Ba2CrHfO6 (space group I4/mmm, tetragonal); HSE06; calculated Eg: 1.77 eV
SrCa2YPt (space group P4/mmm, tetragonal); r²SCAN; modulus of the calcium nuclear quadrupole coupling e²Qq/h: 5.31 MHz; highest Ca NQR frequency: 1.14 MHz; zz component of the Y electric-field-gradient tensor in its principal axis system: -9.89 ×10²¹ V/m²; (Vxx − Vyy)/Vzz at the Y site: 0.00
Sr2ZrO4 (space group Pbam), F on O's site, site 4g at 0.21 0.05 0, in the growth that favours it most; r²SCAN with HSE06 band edges (remark: further charges may be stable); defect formation energy at mid-gap: -1.14 eV
(O2)BiF6 (space group P-1, triclinic); r²SCAN+rVV10 (remark: without LO-TO splitting); highest phonon wavenumber at q = 0 (without LO–TO splitting): 1820 cm^-1
Ba3Cu2Sb4 (space group C2/m, monoclinic); r²SCAN+rVV10; Sb 5p orbital occupancy per atom: 4.3; occupied Sb 5p band center relative to the Fermi level: -2.16 eV
CuMn3(PO4)4 (space group Pm, monoclinic); HSE06; calculated band gap in one spin channel: 4.92 eV
Bi2O2(TeO3) (space group Aem2, orthorhombic), Fe_Te; r²SCAN+rVV10 with HSE06 band edges; ZPL position for hole capture by a center of charge -2: 2.08 eV; lattice reorganization energy λ (h⁺ capture, initial q = -2): 0.78 eV; mean energy of the phonons coupled to hole capture by a centre of charge -2: 52 meV; crossing-point barrier for nonradiative multiphonon hole capture by the center in charge state -2: 0.54 eV; luminescence band maximum for radiative capture of a hole by the defect with charge -2: 1.30 eV; full width at half maximum of the emission band at 300 K for hole capture at charge -2: 0.54 eV
In3Al2P4Sb (space group Imm2), +1.6% uniaxial strain along [100]; HSE06 (remark: without LO-TO splitting); highest phonon wavenumber at q = 0 (without LO–TO splitting): 410 cm^-1
Sc3AlO (space group Pm-3m, cubic), spin-orbit: if heavy; r²SCAN with the coupling to phonons; electronic heat capacity coefficient calculated with r2SCAN, after any correction for spin-orbit interaction: 10.63 mJ/(mol K²)
NbRu2Co (space group Pmm2, orthorhombic); LDA (remark: doubtful: it includes the strain energy of another functional's geometry); formation energy from the elements: -0.15 eV/atom
Ti4ZnBi2 (space group I4/mcm, tetragonal); r²SCAN; density of states at the Fermi level with spin-orbit coupling: 0.62 per eV per atom
Mg5Zn4Al4 (space group I4/m), (101) surface, 11.3 Å film; r²SCAN; surface energy γ: 0.90 J m⁻²
HoB2 (space group P6/mmm); PBEsol; formation energy from the elements: -0.65 eV/atom
TiV2O6 (space group P21/m, monoclinic); r²SCAN; calculated Eg: 0.15 eV
Tl2Te3 (space group Cc), on the r2SCAN+rVV10 structure; r²SCANh; calculated direct gap Eg^dir: 1.27 eV; vs expt.: Tl2Te3 (C2/c): band gap = 0.7 eV (single crystal, conductivity and Hall effect)
Sr3TiMoO7 (space group Imm2, orthorhombic); r²SCAN+U; magnetic moment per atom: 0.00 μ_B/atom
c-Si, Li_i-Au_Si; HSE06; transition level ε(0/1+) measured from the VBM: 0.26 eV; donor ionization energy (0/1+): 0.88 eV; acceptor ionization energy (1-/0): 0.73 eV; transition level ε(1-/0) measured down from the CBM: 0.42 eV; transition level ε(2-/1-) measured from the VBM: 1.11 eV; transition level ε(2-/1-) measured down from the CBM: 0.03 eV
Cu3GaAl2Se6 (space group C2, monoclinic); r²SCAN; maximum polar-mode LO frequency ωLO: 381 cm^-1
TaSb2 (space group I4/mcm, tetragonal); r²SCAN; interband part of Im ε(ω) at a photon energy of 0.5 eV: 60; interband part of Im ε(ω) at a photon energy of 0.75 eV: 35; interband part of Im ε(ω) at a photon energy of 1 eV: 22; interband part of Im ε(ω) at a photon energy of 1.25 eV: 13; interband part of Im ε(ω) at a photon energy of 1.5 eV: 17; interband part of Im ε(ω) at a photon energy of 2 eV: 24
BN (space group F-43m), electrons; PBEsol on HSE06 bands (remark: The power factor isn't converged with the carriers' mesh of wavevectors); total density-of-states effective mass at 300 K: 0.86 m0; band-edge effective density of states at T = 300 K: 2.0 ×10¹⁹ per cm³; modelled thermopower at 300 K for a carrier density of 1 × 10¹⁸ cm⁻³: -440 μV K⁻¹; modeled (S²σ)_max at 300 K: 160 μW/(cm K²); electronic contribution to the dielectric constant: 4.20; low-frequency dielectric constant ε(0): 6.5
LaPt2As2 (space group I4/mmm, tetragonal); r²SCAN; distance between the nearest platinum and arsenic atoms: 2.52 angstrom; distance between the nearest lanthanum and arsenic atoms: 3.32 angstrom
hexagonal NaO (0001) on top of monoclinic V2O5 (001); r²SCAN+rVV10; work of separation (WoS): 0.886 J m⁻²; shortest distance across the interface: 2.23 angstrom; interface dipole (ID): -3.73 eV
YScZn2Sn2 (space group P63/mmc, hexagonal), (0001) surface, outermost layer half a layer of Y, subsurface Sn; r²SCAN; surface relaxation Δz of the outer Y atoms (relative to the slab center, outward positive): -0.48 angstrom
C18H14Cl2N2Pd (space group C2/c, monoclinic); r²SCAN+rVV10; average atomic basin volume of nitrogen from Bader analysis: 11.6 Å^3; average atomic basin volume of hydrogen from Bader analysis: 6.2 Å^3; average atomic basin volume of palladium from Bader analysis: 18.3 Å^3; average atomic basin volume of carbon from Bader analysis: 10.8 Å^3; average atomic basin volume of chlorine from Bader analysis: 31.2 Å^3
rubidium-intercalated graphite (RbC8); PBE0; formation energy from the elements: -0.03 eV/atom; vs expt.: formation enthalpy = -11.6 kcal/mol, or -0.0559 eV/atom (298 K)
Rb2NdErTe4 (space group P2/m); r²SCAN+rVV10 shifted to the HSE06 gap; n(589 nm, E ⊥ ab): 2.59; refractive index at 589 nm for light polarized along a: 2.91; RI at 589 nm (along b): 2.91
Ca2HfZrSb4 (space group P2/m, monoclinic), neutral Hf_Ca (site 1 of 2), vs. pure elements, 32 atoms/cell; HSE06 (remark: doubtful: it includes the strain energy of another functional's geometry); E_form: 1.71 eV
Ca8Au2Bi (space group C2/m, monoclinic); r²SCAN; distance between the nearest calcium and gold atoms: 3.00 angstrom; distance between the nearest calcium and bismuth atoms: 3.37 angstrom
Sr2GeS4 (space group Ama2, orthorhombic), (110) surface; r²SCAN; VBM depth below vacuum: 6.27 eV
Na3ZnF6 (space group P21/c); r²SCAN; volume per atom: 12.2 Å^3/atom
La2TiO5 (space group C2/c, monoclinic); HSE06; calculated Eg: 5.81 eV
C24H16CuF6O4 (space group P-1); r²SCAN+rVV10; average atomic basin volume of copper from Bader analysis: 11.0 Å^3; average atomic basin volume of hydrogen from Bader analysis: 6.7 Å^3; average atomic basin volume of carbon from Bader analysis: 8.9 Å^3; average atomic basin volume of oxygen from Bader analysis: 14.2 Å^3; average atomic basin volume of fluorine from Bader analysis: 15.5 Å^3